First-principles data

According to r2SCAN, Y₂NiSi₃ (C222₁, No. 20) has a shear modulus G of 76 GPa and an elastic modulus of 186 GPa.
According to DD-r2SCANH with spin-orbit coupling, TlIF6 (R-3m) has an offset of the lowest direct gap above the band gap computed with DD-r²SCANH of 0.26 eV.
At the PBEsol+DMFT at 600 K, paramagnetic level, CdVF₄ (P2₁/c, No. 14) (double counting: following, kelvin: 600) shows a gap in the paramagnetic DMFT spectral function of 2.6 eV, a maximum persistent local moment μ_loc (one Cartesian component, paramagnetic DMFT) of 3.0 μ_B and a highest DMFT-calculated instantaneous local moment along the quantization axis of 3.01 μ_B.
According to LDA, Mg₈Pb₃Si (Pm3̄m, No. 221) has an enthalpy of formation of -0.12 eV atom⁻¹.
According to r2SCAN, LiAlTiO₄ (Imma, No. 74) has an enthalpy of formation of -3.09 eV atom⁻¹.
According to VASP (PBE, rigid bands), H|Ge4|H with 5×10¹² holes per cm² has a bandgap Stark shift of -38 meV, a V_g of -0.0740 V and a capacitive effective thickness of 1.86 nm.
At the r2SCAN+SOC level, TiNbC (R3m, No. 160) shows a DOS within ~0.2 eV of E_F of 0.700 states/eV per atom and a mean magnitude of the group velocity on the Fermi surface of 3.455 10⁵ m/s.
According to r2SCAN, CaPt(CN)₂ (R3̄m, No. 166) has a magnetization M of 0.00 μB/atom.
At the r2SCAN+U level, Hg2Ni3F15 (P1) shows a calculated density of 5.81 g cm⁻³ and an energy relative to competing phases of 39 meV/atom.
According to PBEsol, CdMg₂Bi₂ (P3̄m1, No. 164) (remark: without LO-TO splitting) has a highest phonon wavenumber at q = 0 (without LO–TO splitting) of 202 cm⁻¹.
According to r2SCAN+rVV10, RaGeF₄ (Aem2, No. 39) has a V/N of 17.1 Å³/atom.
At the PBE level, Na3CuF6 (P21/c) shows a magnetization M of 0.20 μB/atom.
At the HSE06@PBE level, InAlPAs (P3m1, No. 156) (biaxially strained by -0.75% in the (0001) plane) shows a calculated minimum vertical band gap of 2.005 eV.
According to r2SCAN+U+rVV10, TlVCl₃ (P6₃/mmc, No. 194) has a maximum local magnetic moment of 2.42 μ_B, a saturation magnetization of 0.00 T and an energy of the lowest non-ferromagnetic order relative to the ferromagnetic state of -128 meV per magnetic atom.
According to SevenNet-l3i5 (machine-learned potential), rock-salt CdO has a V/N of 13.7 Å³/atom. Experimentally, it has a volume of 12.94 Å³/atom (diffraction).
According to PBE, TaW3 (P4/mmm) has a calculated density of 18.35 g cm⁻³, a cohesive energy of 8.42 eV atom⁻¹ and a total DOS at the Fermi energy of 0.39 per eV per atom.
According to r2SCAN, K₂BiH (Pnma, No. 62) has a magnetization M of 0.00 μB/atom.
According to r2SCAN, Nb₃PdAu (I4mm, No. 107) has an electrical resistivity at 300 K of 22.1 micro-ohm cm.
At the an independent-particle absorption spectrum (r2SCAN, shifted to HSE06's gap) level, Rb₂Te (P6₃/mmc, No. 194) shows a birefringence at a wavelength of 589 nm of 0.038, an optical constant n at 589 nm of 2.21 and a calculated energy of the absorption threshold above the fundamental gap of 0.45 eV.
According to r2SCAN, InAlPSb (P3m1, No. 156) (remark: doubtful: it includes the strain energy of another functional's geometry) has an enthalpy of formation of -0.34 eV atom⁻¹.
According to r2SCAN+rVV10, rhombohedral graphitic C₃N₄ (R3m, No. 160) has a calculated density of 2.52 g cm⁻³, an energy relative to competing phases of 329 meV/atom and a cohesive energy of 5.74 eV atom⁻¹. As measured, C3N4 (cubic (c-C3N4), primitive) has a density of 2.62 g/cm³ (X-ray density, recovered to ambient, X-ray diffraction).
At the time-dependent LDA level, Li₂BeSiS₄ (I4̄2m, No. 121) shows a main peak position of the TDDFT energy-loss function of 19.1 eV.
At the r2SCAN+rVV10 level, Ba₂GeSe₄ (P2₁/m, No. 11) shows a calculated density of 5.13 g cm⁻³, an energy relative to competing phases of -66 meV/atom and a cohesive energy of 4.36 eV atom⁻¹.
According to PBE+rVV10L, CaCuSb (P6₃/mmc, No. 194) (remark: doubtful) has a DOS within ~0.2 eV of E_F of 0.090 states/eV per atom.
According to PBEsol, PdBeSi (F4̄3m, No. 216) has a calculated density of 5.68 g cm⁻³ and a total DOS at the Fermi energy of 0.37 per eV per atom.
According to r2SCAN, LiMgGa (P3̄m1, No. 164) has a V/N of 17.6 Å³/atom.
At the LDA level, KTaMoO₆ (Cmm2, No. 35) shows an enthalpy of formation of -2.65 eV atom⁻¹.
At the r2SCAN level, Cs₂LiAsO₄ (Cmc2₁, No. 36) shows a high-frequency dielectric constant ε_∞ (r2SCAN) of 2.75.
According to PBEsol, cubic Ca₂Ge (remark: without LO-TO splitting) has a highest phonon wavenumber at q = 0 (without LO–TO splitting) of 191 cm⁻¹.
At the rSCAN level, NaLi3Cl4 (Pm-3m) (remark: doubtful: it includes the strain energy of another functional's geometry) shows a ΔE_mix vs. Fm3̄m NaCl and Fm3̄m LiCl of 30.84 meV/atom.
According to G0W0@r2SCAN, before the exciton, Si₇AsH₇ (P1, No. 1) has a calculated QP gap E_g (G₀W₀, no e–h interaction) of 3.24 eV.
At the PBEsol with the coupling to phonons level, LiLuHg6 (P-6m2) shows a Sommerfeld coefficient of 11.24 mJ/(mol K²).